Simulation summary

double perovskite NaLa2TaO6, shear strain of +4.5% between the [010] and [001] directions by r2SCAN → energy relative to the unstrained cell 5.881 meV/atom, shear stress 3.019 GPa
trigonal Y3Ga5HfO14 (P321, no. 150) by r2SCAN (remark: has imaginary modes) → electronic permittivity 3.77, refractive index 1.94, birefringence 0.057, reflectance below the gap 0.102, electronic polarisability 32.4 Å³ per formula unit, highest polar longitudinal frequency 751 cm-1
rhombohedral ZnInGaO4 (R3m, no. 160), Si(Zn) defect, at the allowed chemical potentials that minimize its formation energy by r²SCAN with HSE06 band edges (remark: further charges may be stable) → formation energy with Fermi level at valence band top (charge +2) -5.15 eV, formation energy with Fermi level at valence band top (charge +1) -2.25 eV, formation energy with Fermi level at valence band top (charge 0) 0.73 eV
Sn in place of Ge or Si at the interface of Si0.75Ge0.25 on Si(110), 1.19×10¹⁴ per cm² by r2SCAN (remark: the alloy is an ordered stand-in) → energy relative to the main interface site (in place of Ge, in the interior of Si0.75Ge0.25) 0.05 eV, energy relative to the main interface site (in place of Si, in the interior of Si0.75Ge0.25) 0.02 eV
tetragonal BaCu2BP (I4mm, no. 107) by r2SCAN → resistivity from phonons at 300 K (in the basal plane) 46.35 μΩ cm, resistivity from phonons at 300 K (along c) 150.0 μΩ cm, electron-phonon coupling constant λ 0.805, electrons' mean free path at 300 K 2.827 nm
Cs2LiRuCl6 (P-3m1) by r²SCAN+rVV10 → energy above hull 0.0 meV/atom, cohesive energy 3.55 eV/atom, density 3.73 g/cm³
Ca2HfTaP4 (P2/m) by r2SCAN → energy of formation -1.25 eV per atom
tetragonal Ti3Ni4Al (P4/mmm, no. 123) by r2SCAN → unscreened plasma energy of free electrons 4.33 eV, least unscreened plasma energy over polarisations 4.11 eV, lowest plasmon 15.89 eV, sunlight absorbed by an opaque piece 46 %, daylight through a 10 nm film 27 %, width of hyperbolic range 0.00 eV
triclinic C17H11BrN2 (P-1, no. 2) by r²SCAN+rVV10 → electrons per atom (filled shells, Br 4p) 5.0, band centre from the valence band top (filled shells, Br 4p) -2.97 eV
monoclinic La4BiSb2N2 (C2/m, no. 12) by r²SCAN+rVV10 → mean Bader basin volume (La) 23.1 Å³, mean Bader basin volume (Bi) 38.3 Å³, mean Bader basin volume (Sb) 45.0 Å³, mean Bader basin volume (N) 17.1 Å³
BiInSe3 (R3m), holes by r²SCAN with spin–orbit coupling (remark: The undoped crystal's own electrons and holes change the coefficient by 10 μV/K or more up to 10¹⁸ per cm³ at 600 K and up to 10¹⁹ at 900 K, and the second set's often at heavier doping and lower temperature too. Those values hang on the gap, and on giving electrons and holes the same relaxation time. r2SCAN usually makes a gap too narrow. HSE06 gives these bands a gap of 0.64 eV) → highest power factor over relaxation time (with a coefficient of at least 100 microvolt per K, 300 K) 3.2 ×10¹⁰ W/(m K² s), highest power factor over relaxation time (with a coefficient of at least 100 microvolt per K, 600 K) 24 ×10¹⁰ W/(m K² s)
hexagonal U2PdGa3 (P6/mmm, no. 191) by r2SCAN → energy of formation -0.47 eV per atom
hexagonal Re2C (P63/mmc, no. 194) by rVV10 → lattice constant a 2.883 Å, lattice constant c 9.979 Å [expt.: a = 2.842, c = 9.858 Å (powder XRD)]
orthorhombic Ti2AuC (Cmcm, no. 63) by r2SCAN (remark: metallic, and in good metals electrons carry most of the heat) → bulk over shear modulus 2.60, longitudinal sound speed 5.39 km/s, transverse sound speed 2.72 km/s, mean sound speed 3.05 km/s, Debye temperature 379 K, minimum lattice thermal conductivity 1.1 W/(m K)
MgFeP4O12 (C2/c) by HSE06 → calculated band gap 4.49 eV
monoclinic Sc5HfP6 (C2/m, no. 12) by r2SCAN → unscreened plasma energy of free electrons 3.75 eV, least unscreened plasma energy over polarisations 3.68 eV, lowest plasmon 18.03 eV, sunlight absorbed by an opaque piece 58 %, daylight through a 10 nm film 32 %, width of hyperbolic range 0.00 eV
orthorhombic GeAsTe2 (Pmmm, no. 47) by r²SCAN+rVV10 → permittivity at 633 nm (ε1) -37, permittivity at 633 nm (ε2) 23
tetragonal Ti2Ni2Pd (P4/mbm, no. 127) by r2SCAN → states at the Fermi level 0.55 per eV per atom
NaMnNpBr6 (P-31c) by r²SCAN+U+rVV10 → energy above hull 49 meV/atom, density 4.74 g/cm³, formation energy with spin-orbit coupling -1.605 eV/atom
monoclinic KCoVCl6 (C2, no. 5) by r²SCAN+U+rVV10 → mean Bader basin volume (K) 21.7 Å³, mean Bader basin volume (Co) 10.5 Å³, mean Bader basin volume (V) 9.3 Å³, mean Bader basin volume (Cl) 30.6 Å³
tetragonal Ti2FeRh (P4/mmm, no. 123) by r²SCAN with spin–orbit coupling → orbital moments (spins along c, Ti) -0.008 μB, orbital moments (spins along c, Rh) 0.005 μB
monoclinic LaY2BiTa2O12 (P2/c, no. 13) by PBEsol → shear modulus 62 GPa, Young's modulus 162 GPa
monoclinic Co(VO)2(PO4)2 (P21/c, no. 14), (001) face, O (out of O2P) termination above O, V, O, OP (out of O2P) and O by r²SCAN+U → outer atoms move out from slab middle (O) 0.02 Å
monoclinic Nd2(XeF2)5(AsF6)6 (C2/m, no. 12) by r²SCAN+rVV10 → mean Bader charge (Nd) 2.50 e, mean Bader charge (As) 3.27 e, mean Bader charge (Xe) 1.32 e, mean Bader charge (F) -0.68 e
rhombohedral Ag3AuTeSe (R3, no. 146), (0001) plane strained biaxially by +1.6% by HSE06 → lowest optical phonon at the zone centre (negative if imaginary) 40.15 cm⁻¹
tetragonal ZnBeTe2 (P-4m2, no. 115) by HSE06 → calculated band gap 2.54 eV
Sc2SnSe4 (C2/m) by r²SCAN+rVV10 → distance to the next valence band 0.99 eV
Hf19.4Nb6.7Y4La3.3O66.6 glass by r²SCAN+rVV10 (remark: a learned potential made the glass) → harmonic heat capacity (100 K) 0.138 J/(g K), harmonic heat capacity (150 K) 0.203 J/(g K), harmonic heat capacity (200 K) 0.254 J/(g K), harmonic heat capacity (250 K) 0.292 J/(g K), harmonic heat capacity (300 K) 0.319 J/(g K), harmonic heat capacity (400 K) 0.354 J/(g K)
orthorhombic V2NbSb (Ama2, no. 40) by r2SCAN → density 8.173 g/cm³, mean distance to the nearest neighbour 2.586 Å, lattice constant a 5.037 Å, lattice constant b 7.108 Å, lattice constant c 7.185 Å, mean distance from the V site to its 14 nearest neighbours 2.934 Å
tetragonal MgZnGeO4 (P4122, no. 91), at a temperature of 600 K by r2SCAN → cubic forces at classical thermal displacements percent of harmonic 20, four phonon percent of heat carrying phonons scattering 6, tunnelling percent of conductivity 11
Pnna GeAsSe(001) on Pca21 ZrO2(100) by r²SCAN+rVV10 → work of separation 0.477 J/m², shortest distance across 2.95 Å, interface dipole -0.805 eV
B2 PdBe (Pm-3m, no. 221) by r2SCAN → energy of formation -0.58 eV per atom